Computed values

When Li3La3W2O12 (P1) is calculated with hybrid DFT (HSE06), the calculated smallest direct gap is 4.70 eV.

When K2PtTe2 (Immm) is calculated with hybrid DFT (HSE06), the calculated smallest direct gap is 2.19 eV.

When Li5AsTe (P6_3/mmc) is calculated with hybrid DFT (HSE06), the calculated smallest direct gap is 2.95 eV.

We ran hybrid DFT (HSE06) on Cs2CuRhI6 (Fm-3m) and found that its calculated smallest direct gap is 0.46 eV.

When PtGeTe (P2_13) is calculated with hybrid DFT (HSE06), the calculated smallest direct gap is 0.89 eV.

When double perovskite Cs2CuInBr6 is calculated with HSEsol, the calculated smallest direct gap is 0.57 eV, the density ρ is 5.05 g/cm3 and the energy above the convex hull of competing phases is 44 meV atom⁻¹.

We ran DFT (r2SCAN) on LiBa2GaO4 (Cmc2_1) and found that its calculated smallest direct gap is 3.82 eV.

When LuYBr6 (R-3) is calculated with hybrid DFT (HSE06), the calculated smallest direct gap is 5.05 eV.

When Ag2HgGeSe4 (Pmn2_1) is calculated with hybrid DFT (HSE06), the calculated smallest direct gap is 0.58 eV.

When NaPrTc2O6 (R32) is calculated with hybrid DFT (HSE06) (remark: 4f levels left out), the calculated smallest direct gap is 2.73 eV.

We ran hybrid DFT (HSE06) on CuMg2GaS4 (Pmn2_1) and found that its calculated smallest direct gap is 3.08 eV.

In the lab, VMoO5 (P4/n) shows a band gap of 1.6 eV (photoacoustic spectroscopy). When VMoO5 (P4/n) is calculated with hybrid DFT (HSE06), the calculated smallest direct gap is 3.10 eV.